alpha-Ti, at 9 GPa
functional: PET-MAD-S 1.6 (machine-learned potential)
lowest q = 0 optical phonon frequency ν_opt (minus sign if imaginary): 105.1 cm^-1

RuZr3Ni2Si3 in P3m1, No. 156
functional: SevenNet-0 (machine-learned potential)
lowest q = 0 optical phonon frequency ν_opt (minus sign if imaginary): 72.57 cm^-1

CuPd2Cl6 in P21/c, No. 14
functional: r2SCAN+rVV10
net magnetization: 0.00 μB/atom

NbMo2 in I4/mmm, No. 139
functional: DFT (r2SCAN)
lowest q = 0 optical phonon frequency ν_opt (minus sign if imaginary): 192.2 cm^-1
e-ph resistivity at 300 K (I ∥ ab): 4.270 uOhm cm
c-axis ρe-ph at 300 K: 5.137 uOhm cm
electron-phonon mass enhancement parameter λ: 0.233
electron mean free path at 300 K: 20.34 nm

LiCaAuSn in F-43m, No. 216
functional: anisotropic Eliashberg theory in PBEsol
Tc (aniso. Eliashberg): 0.0 K

LuPd3 in Pm-3m
functional: DFT (r2SCAN)
rigidity modulus: 57 GPa
elastic modulus (E): 152 GPa

Mn5Pt3Sb4 in P-43m, No. 215
functional: DFT (PBE)
net magnetization: 1.08 μB/atom

GdPdPb in P-62m
functional: DFT (r2SCAN)
largest atomic magnetic moment: 7.11 μ_B
saturation magnetic polarisation Js: 0.00 T
spin polarization ratio at the Fermi energy (absolute value): 0.0 %
energy change from FM to the most stable non-FM ordering: 0.0 meV per magnetic atom

rocksaline MgWN2
functional: r2SCAN+rVV10
theoretical density: 10.19 g/cc
E_hull (compound itself excluded from the hull): -225 meV atom⁻¹
cohesion energy: 6.09 eV atom⁻¹

La3Co in Pnma, No. 62
functional: DFT (r2SCAN)
theoretical density: 6.60 g/cc
cohesion energy: 4.15 eV atom⁻¹
DOS at EF: 0.94 per eV per atom

Tl4Ge3Te5 in P1, No. 1
functional: r2SCAN+rVV10
net magnetization: 0.00 μB/atom

Ta7C6 in R-3, No. 148
functional: DFT (PBE)
V/N: 12.0 Å3/atom

CsGaH2 in Cmcm, No. 63
functional: DFT (r2SCAN)
theoretical density: 3.77 g/cc
cohesion energy: 2.36 eV atom⁻¹

Cs2Po in P4/nmm, No. 129
functional: r2SCAN+rVV10
E_f: -1.09 eV atom⁻¹

NaYCl4 in P2/c, No. 13
functional: r2SCAN+rVV10
net magnetization: 0.00 μB/atom

Cs2PbCl6 in Fm-3m, No. 225
functional: GLLB-SC
theoretical bandgap energy: 3.04 eV

RbPdF3 in Pm-3m, No. 221
functional: DFT (r2SCAN)
largest atomic magnetic moment: 1.22 μ_B
saturation magnetic polarisation Js: 0.00 T
energy change from FM to the most stable non-FM ordering: -382 meV per magnetic atom

Ni2CoCl6 in P-31m, No. 162
functional: r2SCAN+U
theoretical bandgap energy: 3.14 eV

epsilon-HfH2, -0.8% biaxial strain in the (001) plane
functional: DFT (PBEsol)
e-ph resistivity at 300 K (I ∥ ab): 13.36 uOhm cm
c-axis ρe-ph at 300 K: 13.02 uOhm cm
electron-phonon mass enhancement parameter λ: 0.219
electron mean free path at 300 K: 14.96 nm

HgCdS2 in R3m
functional: DFT (LDA)
V/N: 24.2 Å3/atom

Pt3Pb2S2 in R-3m
functional: DFT (r2SCAN)
theoretical density: 11.54 g/cc
DOS at EF: 0.098 per eV per atom

KIrS2 in R-3m, No. 166
functional: hybrid DFT (HSE06)
theoretical minimum direct energy gap: 2.50 eV

cubic CsPbCl3 in Pm-3m, No. 221
functional: an optimally tuned hybrid (PBE-based, with a spin-orbit correction)
offset of the lowest direct gap above the band gap, calculated with the optimally tuned hybrid: 0.00 eV

Sc2AsI2 in R-3m, No. 166
functional: optB86b-vdW
interlayer slip barrier per unit area: 1.11 meV Å⁻²
barrier height for layer gliding (at the higher-barrier gap where there are two): 1.11 meV Å⁻²

WMoN2 in Cc, No. 9, +1.5% biaxial strain in the (010) plane
functional: MACE-MPA-0 (machine-learned potential)
remark: doubtful
strain energy per atom: 11.46 meV atom⁻¹
average of the two in-plane principal stresses (tension taken as positive): 12.07 GPa

RbNaTiO3 in C2/c
functional: DFT (r2SCAN)
theoretical density: 3.80 g/cc
E_hull (compound itself excluded from the hull): -23 meV atom⁻¹
cohesion energy: 5.17 eV atom⁻¹

Ba2PdUO6 in C2/m
functional: r2SCAN+rVV10
compression modulus: 98 GPa

LaCu2 in P6/mmm, No. 191
functional: DFT (PBEsol)
V/N: 19.8 Å3/atom
measured: volume 20.81 Å³/atom (diffraction)

RbSb3Se5 in Pnma
functional: r2SCAN+rVV10
theoretical density: 5.09 g/cc
E_hull (compound itself excluded from the hull): 22 meV atom⁻¹
cohesion energy: 3.03 eV atom⁻¹

Fe3Sb2O10 in C2
functional: r2SCAN+U
E_f: -1.53 eV atom⁻¹

SrPdSi in P213, No. 198
functional: DFT (r2SCAN)
compression modulus: 74 GPa

zinc-blende ZnS in F-43m, +1.6% biaxial strain in the (001) plane, other dimensions held
functional: PBE0@PBE
theoretical minimum vertical band gap: 3.970 eV
measured: unstrained ZnS (cubic, F-43m): band gap 3.68 eV (298 K)